Simulation summary

Calculations on body-centered cubic Rb (at 4 GPa) with GGA-PBEsol yield a volume of 50.5 Å³ per atom. Measurements on Rb (Im-3m) at ambient pressure find a volume of 87.10 Å³/atom (5 K, diffraction).

With r²SCAN, we obtain for EuRu4P12 in No. 204 a volume of 15.4 Å³ per atom.

Calculations on CaPdAs2 in No. 63 with r2SCAN+rVV10 yield a volume of 21.7 Å³ per atom.

Calculations on Fe2O3 in Pmma with r2SCAN+U yield a volume of 11.1 Å³ per atom. In experiments on Fe2O3 (R-3c), the volume is 10.09 Å³/atom (diffraction).

With r²SCAN, we obtain for Ni3Si5P in No. 156 a volume of 13.2 Å³ per atom.

With PET-OMAD-S (machine-learned potential), we obtain for α-AlH3 (at 6 GPa) a volume of 7.1 Å³ per atom. Experimentally, AlH3 (Pnnm) at ambient pressure has a volume of 9.52 Å³/atom (293 K, diffraction).

With GGA-PBEsol, we obtain for Si6C5Ge in No. 8 (-3% biaxial strain in the (010) plane) a volume of 11.3 Å³ per atom.

Calculations on ZrCu2P2 in No. 164 with r²SCAN yield a volume of 15.4 Å³ per atom.

Calculations on SrGeRuO5 in No. 15 with r²SCAN yield a volume of 12.8 Å³ per atom.

With r2SCAN+rVV10, we obtain for Th2ReTcAl2 in No. 12 a volume of 19.7 Å³ per atom.

With r2SCAN+rVV10, we obtain for VTcI6 in No. 43 a volume of 36.1 Å³ per atom.

With HSE06, we obtain for Li5SbO5 in No. 12 a volume of 9.6 Å³ per atom. When Li5SbO5 (C2/m) is measured, the volume is 9.64 Å³/atom (diffraction).

With r2SCAN+U, we obtain for LiCuVF7 in No. 5 a volume of 11.2 Å³ per atom.

With PET-MAD-S 1.6 (machine-learned potential), we obtain for cubic GaSb a volume of 28.9 Å³ per atom.

With r²SCAN, we obtain for zinc-blende CdS (at 2 GPa) a volume of 24.5 Å³ per atom. In the lab, CdS (F-43m) at ambient pressure shows a volume of 24.81 Å³/atom (diffraction).

With r²SCAN, we obtain for CaBe2P2 in No. 164 a volume of 16.0 Å³ per atom.

Calculations on Hg2AuTe2Cl in No. 5 with r2SCAN+rVV10 yield a volume of 33.7 Å³ per atom.

Calculations on Sc2InAlGaN5 in No. 8 with PET-OMAD-S+D3(BJ) (machine-learned potential) yield a volume of 10.4 Å³ per atom.

Calculations on PaRu2Ga in No. 225 with r²SCAN yield a volume of 17.1 Å³ per atom.

Calculations on Cr3Sn in Pm-3n with r²SCAN yield a volume of 13.4 Å³ per atom.

Calculations on V2AlC MAX phase in No. 194 (at 12 GPa) with GGA-PBEsol yield a volume of 11.0 Å³ per atom.

Calculations on zinc-blende AlP (-1.5% biaxial strain in the (001) plane) with PET-OMAD-S (machine-learned potential) yield a volume of 20.2 Å³ per atom.

Calculations on CaAuZn in No. 62 with BEEF-vdW yield a volume of 22.6 Å³ per atom.

With HSE06+D3, we obtain for wurtzite InSb in No. 186 a volume of 33.4 Å³ per atom. In experiments on InSb (F-43m), the volume is 33.85 Å³/atom (diffraction).